First-principles data

orthorhombic molybdenum trioxide (100)/orthorhombic InSbS3 (001) interface by r2SCAN+rVV10 with HSE06 band edges => Ev(MoO3) - Ev(InSbS3) -2.31 eV, Ec(MoO3) - Ec(InSbS3) -1.26 eV
Sc3Rh4Sn (space group R-3m) by r2SCAN meta-GGA => 5p orbital population per Sn atom (occupied states) 2.9, band center ε_5p − EF of occupied Sn states -4.09 eV
La4YP5 (space group I4/m) by r2SCAN+rVV10 => main component Vzz of the EFG tensor at La 2.05 ×10²¹ V/m², quadrupole asymmetry parameter for lanthanum 0.14, La quadrupolar coupling constant CQ (absolute value) 10.2 MHz, maximum lanthanum nuclear quadrupole resonance (NQR) frequency 2.19 MHz, main component Vzz of the EFG tensor at Y 2.86 ×10²¹ V/m², quadrupole asymmetry parameter for yttrium 0.00
SrAgSbSe3 (space group P21/m) by r2SCAN+rVV10 shifted to the HSE06 gap => computed optical absorption onset relative to Eg 0.23 eV, direct absorption onset at α = 10 μm⁻¹ 2.24 eV, direct-transition absorption coefficient α(589 nm) 4.1 per μm, theoretical maximum power conversion efficiency of a 0.5 μm thick solar cell from direct absorption 24.3 %
Rh2IrCu (space group P4/mmm) by r2SCAN meta-GGA => shear elastic modulus 139 GPa, E-modulus 354 GPa, Poisson ratio (ν) 0.27, density 14.3 g/cm³, bulk modulus under hydrostatic loading 257 GPa, universal anisotropy index A^U 0.46
Tb2O3 (space group Ia-3) by r2SCAN meta-GGA => elastic constant C11 224 GPa, elastic constant C12 117 GPa, elastic constant C44 73.9 GPa
CaIr4Sn6 (space group I-42m) by r2SCAN meta-GGA => enthalpy of formation -0.45 eV atom⁻¹
pyroxene LiGe2VO6 by r2SCAN+U => mean Bader effective charge QB of Li 0.91 e, mean Bader effective charge QB of Ge 2.49 e, mean Bader effective charge QB of V 2.00 e, mean Bader effective charge QB of O -1.32 e
Sr2Rh4IrSb3 (space group P-4m2) by r2SCAN meta-GGA => DOS at EF with SOC 0.57 per eV per atom
Te (space group R-3) by HSE06 + spin-orbit coupling => a-axis Seebeck coefficient αa (undoped, T = 600 K) 47 μV/K, a-axis Seebeck coefficient αa (undoped, T = 900 K) 65 μV/K, thermopower S (undoped, c direction, 600 K) -79 μV/K, thermopower S (undoped, c direction, 900 K) -79 μV/K
ScMnRh2 (space group P4/mmm) by r2SCAN meta-GGA => enthalpy of formation -0.80 eV atom⁻¹
K3CrPu2Te6 (space group C2/m) by r2SCAN+rVV10 shifted to the HSE06 gap => index of refraction at 589 nm for light polarized 7° from the c-axis 2.57, refractive index at 589 nm for light polarized almost perpendicular to the bc plane 2.72, nb(589 nm) 2.93
SrCuSi4O10 (space group P4/ncc), at 300 K by r2SCAN meta-GGA => CV 2.03 MJ/(m³ K)
YHfZn4 (space group Pmmm) by r2SCAN meta-GGA => enthalpy of formation -0.32 eV atom⁻¹
SrY2Ag (space group P4mm) by r2SCAN meta-GGA => net magnetization 0.43 Bohr magnetons per atom
zircon-type ScVO4 (space group I41/amd), interstitial V by r2SCAN with HSE06 band edges (remark: further charges may be stable) => transition level ε(+/2+) measured from the VBM 3.26 eV, transition level ε(+/2+) measured down from the CBM 0.90 eV
cubic cadmium sulfide (100)/orthorhombic Sr3Sn2O7 (100) interface by r2SCAN+rVV10 with HSE06 band edges => Ev(CdS) - Ev(Sr3Sn2O7) 0.868 eV, Ec(CdS) - Ec(Sr3Sn2O7) -1.15 eV
indium bismuthide–gallium nitride (10-10) interface by r2SCAN with HSE06 band edges (remark: this method failed its lab check) => Schottky barrier height for holes 2.17 eV
herzenbergite (SnS), biaxially strained by -2.4% in the (010) plane by r2SCAN meta-GGA => maximum first-shell S–neighbour separation r_max 2.651 Å, strain perpendicular to the (010) plane 1.401 %
trigonal SrMg2Sb2 (0001) on a cubic gallium arsenide (100) substrate, coincidence cell 4 by r2SCAN+rVV10 => work of separation (WoS) 0.962 J/m², minimum interfacial distance 2.56 Å, potential step due to the interface dipole -1.05 eV
silver tantalate/lanthanum scandate heterostructure on a (001) PrScO3 substrate by a dielectric-dependent hybrid + spin-orbit coupling (remark: this method failed a lab check: barrier for electrons) => Ec(LaScO3) - Ec(AgTaO3) 2.311 eV
Sr3SiO5 (space group I4/mcm) by r2SCAN+rVV10 => atomic volume 14.0 Å³/atom [experimental value: Sr3SiO5 (P4/ncc): volume 14.44 Å³/atom (diffraction)]
AgPtAuO4 (space group Imma) by HSE06 hybrid DFT => ion-clamped dielectric constant 7.62, refractive index n 2.76, Δn 0.296, reflectance in the transparent region below the gap 0.219, electronic polarizability 15.7 Å³ per formula unit
MgCuP (space group Pnma), C_P, Δμ at the growth limit of lowest defect ΔHf by r2SCAN with HSE06 band edges => energy of formation for net charge 0 with the electron chemical potential at the VBM 3.15 eV, energy of formation for net charge -1 with the electron chemical potential at the VBM 3.17 eV
NbIrSi (space group Pnma) by r2SCAN + spin-orbit coupling (remark: The undoped crystal's own electrons and holes change the coefficient by 10 μV/K or more up to 10²¹ per cm³ at 300 K, up to 10²¹ at 600 K and up to 10²¹ at 900 K, and the second set's often at heavier doping and lower temperature too. Those values, of which some even have their sign reversed, hang on the overlap, and on giving electrons and holes the same relaxation time. HSE06 gives these bands no gap) => intrinsic Seebeck coefficient at 300 K 0 μV/K, intrinsic Seebeck coefficient at 600 K -2 μV/K, intrinsic Seebeck coefficient at 900 K -4 μV/K
Al2GeO4 (space group Ama2) by r2SCAN meta-GGA => compression modulus 61 GPa
Y3ZnIn3Ge2 (space group P-62m) by r2SCAN meta-GGA => abs. cross section per particle volume (small sphere in water, 400–700 nm) 11 μm²/μm³, abs. cross section per particle volume (small sphere in water, 700–1350 nm) 3.6 μm²/μm³
Fr6NiSi2O8 (space group P-1) by r2SCAN+U => enthalpy of formation -2.14 eV atom⁻¹
Ba3ScP3 (space group Pnma) by r2SCAN+rVV10 => 5p orbital population per Ba atom (occupied states) 6.0, centroid of the occupied Ba 5p PDOS (E_VBM = 0) -12.77 eV, 3d orbital population per Sc atom (occupied states) 1.7, 3p orbital population per P atom (occupied states) 4.7, centroid of the occupied P 3p PDOS (E_VBM = 0) -0.97 eV
WCoPt14 (space group P4/mmm) by r2SCAN meta-GGA => net magnetization 0.00 Bohr magnetons per atom
Rb2TcO4 (space group Pnma) by HSE06 hybrid DFT => magnitude of the largest Tc magnetic moment within atomic spheres 0.42 Bohr magnetons
SrIrGa2 (space group Pmmn) by r2SCAN meta-GGA => ρλ along the worst axis 65.3 ×10⁻¹⁶ Ω m²